DFT results

Q: What does r²SCAN give for tetragonal lithium ytterbium fluoride (remark: without LO-TO splitting)?
A: The ω$_{max}$(Γ) is 475 cm-1.

Task: estimate the r²SCAN+rVV10 result for Sr$_{2}$LaAgSe$_{4}$ in P2/m (remark: has imaginary modes; without LO-TO splitting).
Answer: ω$_{max}$(Γ) 179 cm-1

Q: What does DFT-LDA give for InSbS in C2/m (remark: without LO-TO splitting)?
A: The ω$_{max}$(Γ) is 276 cm-1.

Task: estimate the r²SCAN result for Be$_{2}$Zn$_{3}$Se$_{4}$Te in R3m (-3% (11$\bar{2}$0) biaxial strain, out-of-plane dimension fixed) (remark: without LO-TO splitting).
Answer: ω$_{max}$(Γ) 578 cm-1

Q: What does r²SCAN give for LiLa$_{4}$AuO$_{8}$ in Cmmm (remark: without LO-TO splitting)?
A: The ω$_{max}$(Γ) is 612 cm-1.

Q: What does r²SCAN give for Ca$_{4}$SbAsO in I4mm (remark: without LO-TO splitting)?
A: The ω$_{max}$(Γ) is 378 cm-1.

Task: estimate the PBEsol+U result for Sr3Cu2O5 in Immm (remark: without LO-TO splitting).
Answer: ω$_{max}$(Γ) 525 cm-1

Q: What does GGA-PBEsol give for FeNbF$_{6}$ in Fm$\bar{3}$m (remark: without LO-TO splitting)?
A: The ω$_{max}$(Γ) is 556 cm-1.

Task: estimate the r²SCAN+rVV10 result for zirconium tetraiodide in C2/c (remark: without LO-TO splitting).
Answer: ω$_{max}$(Γ) 227 cm-1

Task: estimate the r²SCAN result for ScInGaN$_{3}$ in P3m1 (remark: without LO-TO splitting).
Answer: ω$_{max}$(Γ) 636 cm-1

Q: What does MACE-MPA-0 (machine-learned potential) give for MgNi4Ga3 in R-3m (remark: without LO-TO splitting)?
A: The ω$_{max}$(Γ) is 307 cm-1.

Task: estimate the GGA-PBEsol result for Ti$_{4}$CuSi$_{4}$ in C2/m (remark: without LO-TO splitting).
Answer: ω$_{max}$(Γ) 472 cm-1

Q: What does HSE give for LaPdTe in P-6m2 (remark: without LO-TO splitting)?
A: The ω$_{max}$(Γ) is 187 cm-1.

Q: What does r²SCAN+U give for Li$_{5}$CrBr$_{8}$ in Cmmm (remark: without LO-TO splitting)?
A: The ω$_{max}$(Γ) is 337 cm-1.

Q: What does SevenNet-0 (machine-learned potential) give for RbTiSe$_{2}$ in C2/c (remark: without LO-TO splitting)?
A: The ω$_{max}$(Γ) is 316 cm-1.

Q: What does r²SCAN give for Pb2MoO5 in C2/m (remark: without LO-TO splitting)?
A: The ω$_{max}$(Γ) is 912 cm-1.

Task: estimate the GGA-PBEsol result for CdCo$_{3}$O$_{4}$ in P$\bar{4}$m2 (remark: not the ground state; without LO-TO splitting).
Answer: ω$_{max}$(Γ) 486 cm-1

Task: estimate the PET-OMAD-S (machine-learned potential) result for Ga$_{5}$PN$_{3}$Sb in R3m (remark: without LO-TO splitting).
Answer: ω$_{max}$(Γ) 670 cm-1

Q: What does GGA-PBEsol give for Ti$_{2}$NiAl$_{3}$ in P3m1 (lattice parameters set to Ti$_{2}$AgAl$_{3}$ values) (remark: without LO-TO splitting)?
A: The ω$_{max}$(Γ) is 274 cm-1.

Task: estimate the r²SCAN+rVV10 result for skutterudite Sn$_{3}$Ir$_{2}$Te$_{3}$ (remark: without LO-TO splitting).
Answer: ω$_{max}$(Γ) 230 cm-1

Q: What does r²SCAN+rVV10 give for Ba$_{3}$Al$_{3}$P$_{5}$ in R$\bar{3}$c (remark: without LO-TO splitting)?
A: The ω$_{max}$(Γ) is 465 cm-1.

In the lab, GaAs (F-43m) shows a highest zone-centre phonon of 268.2 cm⁻¹ (far-infrared ellipsometry).
Q: What does r²SCAN+rVV10 give for gallium(III) arsenide in P4$_{2}$/mnm (remark: without LO-TO splitting)?
A: The ω$_{max}$(Γ) is 287 cm-1.

Q: What does r²SCAN give for ordered Hf$_{3}$Mo$_{0.5}$W$_{0.5}$Co$_{2}$ in I4/mmm (remark: without LO-TO splitting)?
A: The ω$_{max}$(Γ) is 206 cm-1.

Task: estimate the EAM (force field) result for FeCo$_{3}$Ni$_{3}$ in P6$_{3}$/m (remark: without LO-TO splitting).
Answer: ω$_{max}$(Γ) 310 cm-1

Q: What does rVV10 give for Sr$_{2}$H$_{4}$SeS$_{3}$ in Cm (remark: without LO-TO splitting)?
A: The ω$_{max}$(Γ) is 2577 cm-1.

Task: estimate the r²SCAN result for Al2B4N3P3 in C222 (remark: without LO-TO splitting).
Answer: ω$_{max}$(Γ) 899 cm-1

Q: What does PET-OMat-S (machine-learned potential) give for Ta$_{2}$NiGe in P2$_{1}$/m (remark: without LO-TO splitting)?
A: The ω$_{max}$(Γ) is 293 cm-1.

Q: What does r²SCAN+rVV10 give for α-SnS in Pnma (remark: without LO-TO splitting)?
A: The ω$_{max}$(Γ) is 285 cm-1.

Q: What does PET-OMat-S (machine-learned potential) give for MgPtNiZn in I$\bar{4}$m2 (remark: without LO-TO splitting)?
A: The ω$_{max}$(Γ) is 306 cm-1.

Task: estimate the HSE result for Dy$_{2}$Te$_{4}$O$_{11}$ in C2/c (remark: without LO-TO splitting).
Answer: ω$_{max}$(Γ) 810 cm-1

Q: What does GGA-PBEsol give for Ti$_{2}$CoIr$_{3}$ in R$\bar{3}$m (remark: without LO-TO splitting)?
A: The ω$_{max}$(Γ) is 344 cm-1.

Q: What does r²SCAN+U give for inverse weberite MnGaF$_{5}$·2H$_{2}$O (remark: without LO-TO splitting)?
A: The ω$_{max}$(Γ) is 3628 cm-1.